{"formula": "Er(MnSi)2 (I4/mmm, 10 atoms per cell, 293 K, powder diffraction)", "source": "experimental", "unit cell volume [Å³]": 158.9}
{"formula": "HgC2N2 (I-42d, 40 atoms per cell, diffraction)", "source": "experimental", "unit cell volume [Å³]": 836.2}
{"formula": "Cs2NaCrF6 (12L elpasolite, Cs2NaCrF6 type, R-3m, hexagonal axes, 60 atoms per cell)", "source": "experimental", "unit cell volume [Å³]": 1017}
{"formula": "YbMo6Se8 (rhombohedral, R-3, Z = 3, hexagonal axes)", "source": "experimental", "unit cell volume [Å³]": 936.4}
{"formula": "Ag3SbS3 (pyrargyrite, R3c, hexagonal axes, 42 atoms per cell)", "source": "experimental", "unit cell volume [Å³]": 921.5}
{"formula": "MoO3 (orthorhombic alpha, Pnma, Z = 4, Pbnm setting, X-ray diffraction)", "source": "experimental", "unit cell volume [Å³]": 204.1}
{"formula": "U20Si16C3 (hP39, P6/mmm, Z = 1)", "source": "experimental", "unit cell volume [Å³]": 748.4}
{"formula": "CuCrS2 (rhombohedral, R3m, hexagonal axes, Z = 3)", "source": "experimental", "unit cell volume [Å³]": 196.7}
{"formula": "La2Ti2O7 (P21, Z = 4, diffraction)", "source": "experimental", "unit cell volume [Å³]": 556.5}
{"formula": "CuTi2S4 (spinel, Fd-3m, Z = 8)", "source": "experimental", "unit cell volume [Å³]": 997}
{"formula": "TiCo2Si (Fm-3m, Z = 4, powder XRD)", "source": "experimental", "unit cell volume [Å³]": 189.5}
{"formula": "AlH18CS2N3O14 (P31m, 117 atoms per cell, diffraction)", "source": "experimental", "unit cell volume [Å³]": 1069}
{"formula": "Ag2BaSiS4 (tetragonal, I-42m, Z = 2)", "source": "experimental", "unit cell volume [Å³]": 364.4}
{"formula": "K3NdP2S8 (P21/c, 56 atoms per cell, 220 K, diffraction)", "source": "experimental", "unit cell volume [Å³]": 1469}
{"formula": "Hf (HCP, P63/mmc, 2 atoms per cell)", "source": "experimental", "unit cell volume [Å³]": 44.39}
{"formula": "CdH5C4N2ClO3 (P21/c, Z = 4, 293 K, diffraction)", "source": "experimental", "unit cell volume [Å³]": 737.5}